DFT results

Calculations on VMo4Ge3 (I4/mcm) with GGA-PBEsol yield a c33 of 377.1 GPa, a c44 of 105.6 GPa, an isotropic Poisson ratio (VRH) of 0.290, a polycrystalline longitudinal sound velocity of 6.358 km s⁻¹, a transverse sound velocity vt of the polycrystalline aggregate of 3.457 km s⁻¹ and a ΘD (elastic) of 471.4 K.
With BEEF-vdW, we obtain for GdAl2 (Fd-3m) a c33 of 166 GPa, a c44 of 59.2 GPa and a c66 of 59.2 GPa. When it is measured, the C44 is 64.61 GPa (4 K, measured elastic constants).